## B2 YIr
BEEF-vdW, with its ensemble's spread results
E_form: -0.84 eV per atom
experiment: formation enthalpy = -132 kJ/mol, or -0.683 eV/atom (powder, direct synthesis calorimetry at 1473 K)

## SrMgGa2 (R3m)
optB86b-vdW results
remark: doubtful: it includes the strain energy of another functional's geometry
E_form: -0.26 eV per atom